Calculated properties

GGA-PBEsol predicts that Hf2RhCu3 [P4mm] (at 16 GPa) (remark: without LO-TO splitting) has a highest Γ-point phonon frequency of 236 cm-1.
r2SCAN meta-GGA predicts that TiS [P-6m2] (+0.75% shear strain between [1-100] and [0001]) (remark: without LO-TO splitting) has a highest Γ-point phonon frequency of 378 cm-1.
r2SCAN+D3(BJ) predicts that B2 C8 Hg1 N8 [P-3m1] (-1.5% biaxial strain in the (0001) plane) (remark: without LO-TO splitting) has a highest Γ-point phonon frequency of 2344 cm-1.
r2SCAN meta-GGA gives Ge1 Te4 Zn2 [I-42m] (+0.75% uniaxial strain along [100]) (remark: without LO-TO splitting) a highest Γ-point phonon frequency of 224 cm-1.
r2SCAN meta-GGA gives Ca5 F1 P3 [P6_3/mcm] (remark: has imaginary modes; without LO-TO splitting) a highest Γ-point phonon frequency of 309 cm-1.
r2SCAN meta-GGA predicts that dysprosium arsenate [I4_1/amd] (remark: without LO-TO splitting) has a highest Γ-point phonon frequency of 890 cm-1. When it is measured, the highest zone-centre phonon is 893 cm⁻¹ (polarised Raman).
r2SCAN+U predicts that orthorhombic perovskite yttrium cobaltite (remark: without LO-TO splitting) has a highest Γ-point phonon frequency of 680 cm-1.
r2SCAN meta-GGA predicts that Sr3V2O3S4 [P63] (remark: without LO-TO splitting) has a highest Γ-point phonon frequency of 851 cm-1.
r2SCAN0 gives rock-salt KBr [Fm-3m] (remark: without LO-TO splitting) a highest Γ-point phonon frequency of 116 cm-1. When KBr (Fm-3m) is measured, the highest zone-centre phonon is 115 cm⁻¹ (film, far-infrared transmission).
PET-OMAD-S (machine-learned potential) gives Ag2 Au1 In4 [C2/m] (remark: without LO-TO splitting) a highest Γ-point phonon frequency of 161 cm-1.
rVV10 predicts that C4H4N8 [P2_1/c] (at 4 GPa) (remark: without LO-TO splitting) has a highest Γ-point phonon frequency of 3242 cm-1.
r2SCAN meta-GGA gives Ag2Cu2TeO6 [C2/m] (remark: without LO-TO splitting) a highest Γ-point phonon frequency of 645 cm-1.
r2SCAN meta-GGA gives ordered Sn0.25Ge0.125Si0.625 [Cmm2] (remark: without LO-TO splitting) a highest Γ-point phonon frequency of 454 cm-1.
r2SCAN+D3(BJ) gives 1T-titanium disulfide [P-3m1] (+2.4% shear strain between [1-100] and [11-20]) (remark: without LO-TO splitting) a highest Γ-point phonon frequency of 380 cm-1.
MACE-MPA-0 (machine-learned potential) gives ordered SrRu2SiAs0.5P0.5 [Amm2] (-3% uniaxial strain along [010]) (remark: without LO-TO splitting) a highest Γ-point phonon frequency of 364 cm-1.
r2SCAN meta-GGA predicts that calcium orthotellurate [R-3] (remark: without LO-TO splitting) has a highest Γ-point phonon frequency of 733 cm-1.